First-principles data

[a learned potential, harmonic, on a structure that the potential relaxed and DFT didn't] HCl (P63/m): minimum optical mode frequency at Γ from a machine-learning force field (MLFF, imaginary modes negative) = 38 cm⁻¹, ω_max(Γ) (MLIP, no LO-TO splitting) = 2904 cm⁻¹, minimum phonon frequency over cell-doubling q-points with a machine-learned interatomic potential (negative values denote imaginary frequencies) = -58 cm⁻¹, largest imaginary phonon frequency from a machine-learning potential (given as negative, 0 if none) = -122 cm⁻¹, highest phonon wavenumber calculated with a machine-learning force field = 2917 cm⁻¹ [observed: HCl (Cmc21): highest zone-centre phonon 2748 cm⁻¹ (77 K, vibrational spectroscopy)]
[a learned potential, harmonic, on a structure that the potential relaxed and DFT didn't] CsGe3NbO9 (R32, rhombohedral): minimum optical mode frequency at Γ from a machine-learning force field (MLFF, imaginary modes negative) = -66 cm⁻¹, ω_max(Γ) (MLIP, no LO-TO splitting) = 988 cm⁻¹, minimum phonon frequency over cell-doubling q-points with a machine-learned interatomic potential (negative values denote imaginary frequencies) = -51 cm⁻¹, largest imaginary phonon frequency from a machine-learning potential (given as negative, 0 if none) = -66 cm⁻¹, highest phonon wavenumber calculated with a machine-learning force field = 1009 cm⁻¹
[a learned potential, harmonic, on a structure that the potential relaxed and DFT didn't] LaTc4Si2 (Cmmm): minimum optical mode frequency at Γ from a machine-learning force field (MLFF, imaginary modes negative) = 124 cm⁻¹, ω_max(Γ) (MLIP, no LO-TO splitting) = 348 cm⁻¹, minimum phonon frequency over cell-doubling q-points with a machine-learned interatomic potential (negative values denote imaginary frequencies) = 74 cm⁻¹, largest imaginary phonon frequency from a machine-learning potential (given as negative, 0 if none) = 0 cm⁻¹, highest phonon wavenumber calculated with a machine-learning force field = 375 cm⁻¹, MLIP-predicted mean phonon wavenumber = 220 cm⁻¹
[a learned potential, harmonic, on a structure that the potential relaxed and DFT didn't] Rb3AgPdO4 (Cmcm, orthorhombic): minimum optical mode frequency at Γ from a machine-learning force field (MLFF, imaginary modes negative) = 17 cm⁻¹, ω_max(Γ) (MLIP, no LO-TO splitting) = 614 cm⁻¹, minimum phonon frequency over cell-doubling q-points with a machine-learned interatomic potential (negative values denote imaginary frequencies) = 17 cm⁻¹, largest imaginary phonon frequency from a machine-learning potential (given as negative, 0 if none) = 0 cm⁻¹, highest phonon wavenumber calculated with a machine-learning force field = 634 cm⁻¹, MLIP-predicted mean phonon wavenumber = 252 cm⁻¹
[PET-OMat, harmonic (on a structure that the potential relaxed and DFT didn't)] La2AsN (I-42d): minimum optical mode frequency at Γ from a machine-learning force field (MLFF, imaginary modes negative) = 71 cm⁻¹, ω_max(Γ) (MLIP, no LO-TO splitting) = 435 cm⁻¹, minimum phonon frequency over cell-doubling q-points with a machine-learned interatomic potential (negative values denote imaginary frequencies) = -42 cm⁻¹, largest imaginary phonon frequency from a machine-learning potential (given as negative, 0 if none) = -42 cm⁻¹, highest phonon wavenumber calculated with a machine-learning force field = 481 cm⁻¹
[a learned potential, harmonic, on a structure that the potential relaxed and DFT didn't] LaP3O9 (lanthanum metaphosphate) (Pnna, orthorhombic): minimum optical mode frequency at Γ from a machine-learning force field (MLFF, imaginary modes negative) = -37 cm⁻¹, ω_max(Γ) (MLIP, no LO-TO splitting) = 1380 cm⁻¹, minimum phonon frequency over cell-doubling q-points with a machine-learned interatomic potential (negative values denote imaginary frequencies) = -52 cm⁻¹, largest imaginary phonon frequency from a machine-learning potential (given as negative, 0 if none) = -52 cm⁻¹, highest phonon wavenumber calculated with a machine-learning force field = 1381 cm⁻¹
[a learned potential, harmonic, on a structure that the potential relaxed and DFT didn't] K3LiBe2F8 (P-3m1, trigonal): minimum optical mode frequency at Γ from a machine-learning force field (MLFF, imaginary modes negative) = 44 cm⁻¹, ω_max(Γ) (MLIP, no LO-TO splitting) = 960 cm⁻¹, minimum phonon frequency over cell-doubling q-points with a machine-learned interatomic potential (negative values denote imaginary frequencies) = -9 cm⁻¹, highest phonon wavenumber calculated with a machine-learning force field = 997 cm⁻¹
[a learned potential, harmonic, on a structure that the potential relaxed and DFT didn't] WCo5P3 (Amm2, orthorhombic): minimum optical mode frequency at Γ from a machine-learning force field (MLFF, imaginary modes negative) = 107 cm⁻¹, ω_max(Γ) (MLIP, no LO-TO splitting) = 494 cm⁻¹, minimum phonon frequency over cell-doubling q-points with a machine-learned interatomic potential (negative values denote imaginary frequencies) = 62 cm⁻¹, largest imaginary phonon frequency from a machine-learning potential (given as negative, 0 if none) = 0 cm⁻¹, highest phonon wavenumber calculated with a machine-learning force field = 494 cm⁻¹, MLIP-predicted mean phonon wavenumber = 246 cm⁻¹
[a learned potential, harmonic, on a structure that the potential relaxed and DFT didn't] KNa3S2O8 (P-3): minimum optical mode frequency at Γ from a machine-learning force field (MLFF, imaginary modes negative) = 75 cm⁻¹, ω_max(Γ) (MLIP, no LO-TO splitting) = 1234 cm⁻¹, minimum phonon frequency over cell-doubling q-points with a machine-learned interatomic potential (negative values denote imaginary frequencies) = -12 cm⁻¹, highest phonon wavenumber calculated with a machine-learning force field = 1281 cm⁻¹
[a learned potential, harmonic, on a structure that the potential relaxed and DFT didn't] TiFe6Si (P4/mmm, tetragonal): minimum optical mode frequency at Γ from a machine-learning force field (MLFF, imaginary modes negative) = 145 cm⁻¹, ω_max(Γ) (MLIP, no LO-TO splitting) = 340 cm⁻¹, minimum phonon frequency over cell-doubling q-points with a machine-learned interatomic potential (negative values denote imaginary frequencies) = 101 cm⁻¹, largest imaginary phonon frequency from a machine-learning potential (given as negative, 0 if none) = 0 cm⁻¹, highest phonon wavenumber calculated with a machine-learning force field = 340 cm⁻¹, MLIP-predicted mean phonon wavenumber = 228 cm⁻¹
[PET-MAD, harmonic (on a structure that the potential relaxed and DFT didn't)] SrGa2Sn4 (Amm2, orthorhombic), element: Sr: minimum optical mode frequency at Γ from a machine-learning force field (MLFF, imaginary modes negative) = 37 cm⁻¹, ω_max(Γ) (MLIP, no LO-TO splitting) = 207 cm⁻¹, minimum phonon frequency over cell-doubling q-points with a machine-learned interatomic potential (negative values denote imaginary frequencies) = 30 cm⁻¹, largest imaginary phonon frequency from a machine-learning potential (given as negative, 0 if none) = 0 cm⁻¹, highest phonon wavenumber calculated with a machine-learning force field = 210 cm⁻¹, MLIP-predicted mean phonon wavenumber = 119 cm⁻¹
[PET-OMat, harmonic (on a structure that the potential relaxed and DFT didn't)] MnFeF6 (C2/c, monoclinic): minimum optical mode frequency at Γ from a machine-learning force field (MLFF, imaginary modes negative) = -262 cm⁻¹, ω_max(Γ) (MLIP, no LO-TO splitting) = 580 cm⁻¹, minimum phonon frequency over cell-doubling q-points with a machine-learned interatomic potential (negative values denote imaginary frequencies) = -250 cm⁻¹, largest imaginary phonon frequency from a machine-learning potential (given as negative, 0 if none) = -262 cm⁻¹, highest phonon wavenumber calculated with a machine-learning force field = 642 cm⁻¹
[a learned potential, harmonic, on a structure that the potential relaxed and DFT didn't] ClO2F7 (C2, monoclinic): minimum optical mode frequency at Γ from a machine-learning force field (MLFF, imaginary modes negative) = -27 cm⁻¹, ω_max(Γ) (MLIP, no LO-TO splitting) = 1307 cm⁻¹, minimum phonon frequency over cell-doubling q-points with a machine-learned interatomic potential (negative values denote imaginary frequencies) = -28 cm⁻¹, largest imaginary phonon frequency from a machine-learning potential (given as negative, 0 if none) = -28 cm⁻¹, highest phonon wavenumber calculated with a machine-learning force field = 1316 cm⁻¹
[a learned potential, harmonic, on a structure that the potential relaxed and DFT didn't] Na2PtCl6 (P2_1/c, monoclinic), element: Na: minimum optical mode frequency at Γ from a machine-learning force field (MLFF, imaginary modes negative) = 36 cm⁻¹, ω_max(Γ) (MLIP, no LO-TO splitting) = 349 cm⁻¹, minimum phonon frequency over cell-doubling q-points with a machine-learned interatomic potential (negative values denote imaginary frequencies) = 26 cm⁻¹, largest imaginary phonon frequency from a machine-learning potential (given as negative, 0 if none) = 0 cm⁻¹, highest phonon wavenumber calculated with a machine-learning force field = 360 cm⁻¹, MLIP-predicted mean phonon wavenumber = 176 cm⁻¹